Simulation summary

Cu2SrO3 (Cmmm, No. 65), (001)-oriented surface, half a plane of Sr termination above Cu2O3
functional: DFT (r2SCAN)
shift of the outer Sr atoms toward the vacuum, relative to the slab midplane: -0.27 angstrom

CeTl2O2F2 (I4/mmm, No. 139)
functional: r2SCAN shifted to the HSE06 gap
refractive index extrapolated to infinite wavelength: 2.03
optical dielectric constant: 4.13
index of refraction at 589 nm: 2.10
double refraction at long wavelengths: 0.141
birefringence Δn at 589 nm: 0.164
Abbe number: 21

AgSrSbS3 (P2_1/m, No. 11)
functional: DFT (r2SCAN)
energy spacing of the two uppermost valence bands: 0.13 eV

C5H11NO2S (C2/c, No. 15)
functional: r2SCAN+rVV10
principal component of the electric field gradient at the nitrogen site: 2.84 ×10²¹ V/m²
(Vxx − Vyy)/Vzz at the N site: 0.13
magnitude of CQ(N): 1.40 MHz
N NQR frequency ν_NQR (highest line): 1.10 MHz
principal component of the electric field gradient at the sulfur site: -26.9 ×10²¹ V/m²
(Vxx − Vyy)/Vzz at the S site: 0.59

TiSi4C5 (I-4), +3.6% biaxial strain in the (001) plane, other dimensions held
functional: DFT (r2SCAN)
avg. NN distance rNN: 1.949 angstrom
minimum distance from C to its nearest neighbors: 1.932 angstrom
longest center-to-vertex distance in the C coordination polyhedron: 2.073 angstrom

Cu5Au5Sn2 (P2), at 10 GPa
functional: DFT (r2SCAN)
DOS within ~0.4 eV of EF: 0.265 states/eV per atom

α-sodium aluminate, at a temperature of 300 K
functional: DFT (r2SCAN)
phonon thermal conductivity in the a direction inside one 100 nm grain: 22 W m⁻¹ K⁻¹
phonon thermal conductivity in the b direction inside one 100 nm grain: 22 W m⁻¹ K⁻¹
single-grain lattice thermal conductivity κl (c axis, 100 nm grain): 8.2 W m⁻¹ K⁻¹

HZO (Pc, No. 7), Ga–La defect pair (Ga_{Hf}–La_{Hf}), compositionally ordered alloy
functional: DFT (r2SCAN)
metastable (2−/−) charge transition level above the VBM: 0.61 eV

Y2CaO4 (Fd-3m, No. 227)
functional: DFT-PBEsol
maximum phonon frequency at Γ (simulation cell): 550.9 1/cm

Cs2AlGaF8 (I4/mmm)
functional: HSE06+BSE
exciton binding energy (lowest direct state): 1.782 eV
lowest bright exciton energy: 7.179 eV
n(589 nm) with excitonic effects: 1.543

Sr4SiSe2 (P63/mmc)
functional: DFT (r2SCAN)
mean atomic volume: 31.6 Å³ per atom

Ge3Si13 (P1, No. 1), electrons as charge carriers
functional: HSE06 + SOC
Seebeck coefficient S at T = 900 K and doping concentration 1e+18 cm⁻³: -620 uV/K
Seebeck coefficient S at T = 900 K and doping concentration 1e+19 cm⁻³: -452 uV/K
Seebeck coefficient S at T = 900 K and doping concentration 1e+20 cm⁻³: -260 uV/K
Seebeck coefficient S at T = 900 K and doping concentration 1e+21 cm⁻³: -100 uV/K

V3SrO7 (Pnma, No. 62), Sr 3d core-level photoemission, reference: strontium, in space group 225
functional: DFT (r2SCAN)
VBM-referenced binding energy (BE): 133.26 eV
core-level shift: -0.94 eV
initial-state contribution to the core-level shift: -2.80 eV
relaxation contribution to the binding energy shift: 1.86 eV

Cu2GaSnTe4 (I-42m)
functional: r2SCAN+rVV10
mean Bader atomic volume of copper: 17.2 Å³
mean Bader atomic volume of gallium: 18.5 Å³
mean Bader atomic volume of tin: 29.4 Å³
mean Bader atomic volume of tellurium: 37.8 Å³

C11b AlCr2 (I4/mmm, No. 139), under biaxial strain of -0.8% in the (110) plane
functional: DFT-PBEsol
remark: without LO-TO splitting
highest phonon wavenumber at q = 0 (without LO–TO splitting): 402 1/cm

In5IrY3 (P-62m, No. 189)
functional: DFT (r2SCAN)
bare intraband plasma frequency ħω_p: 3.03 eV
smallest principal Drude plasma energy ħω_p: 2.81 eV
lowest plasmon energy: 12.75 eV
solar absorptance αs (opaque): 49 %
luminous transmittance of a 10 nm thick film: 24 %
bandwidth of hyperbolic dispersion: 0.00 eV

Hg3K2Ge2S8 (C2, No. 5)
functional: r2SCAN and r2SCAN+rVV10
εs: 9.7

erbium niobate (C2/c, No. 15), free holes
functional: hybrid DFT (HSE06)
maximum power factor per unit relaxation time (PF/τ) at 300 K: 9.4 ×10¹⁰ W/(m K² s)
maximum power factor per unit relaxation time (PF/τ) at 600 K: 25 ×10¹⁰ W/(m K² s)
maximum power factor per unit relaxation time (PF/τ) at 900 K: 34 ×10¹⁰ W/(m K² s)

Sn2AgMg (P4/mmm, No. 123)
functional: DFT (r2SCAN)
mean Bader charge on magnesium atoms: 1.54 e
mean Bader charge on silver atoms: -0.42 e
mean Bader charge on tin atoms: -0.56 e

Fe2BaGeSe6 (P42_12, No. 90)
functional: DFT (r2SCAN)
mean atomic volume: 29.9 Å³ per atom

Hf2AgAu3 (P4mm)
functional: DFT (r2SCAN)
formation enthalpy: -0.46 eV atom⁻¹

Zr3BiTe2 (P-62m, No. 189)
functional: r2SCAN+rVV10
ρ: 8.26 g/cm³
signed distance to the hull of all other phases (positive above): 52 meV atom⁻¹
cohesive energy Ec: 5.05 eV atom⁻¹
D(EF): 0.66 per eV per atom

Sc5Te6 (C2/m, No. 12)
functional: r2SCAN+rVV10
ρ: 5.57 g/cm³
signed distance to the hull of all other phases (positive above): 29 meV atom⁻¹
cohesive energy Ec: 4.70 eV atom⁻¹
D(EF): 0.58 per eV per atom

monoclinic gallium oxide
functional: r2SCAN, quasi-harmonic to first order
coefficient of linear thermal expansion parallel to c at 300 K from DFT with the r2SCAN functional: 5.9 ×10⁻⁶ K⁻¹
observed: linear thermal expansion coefficient = 4.24 10⁻⁶/K (along c, 295 K, powder X-ray diffraction)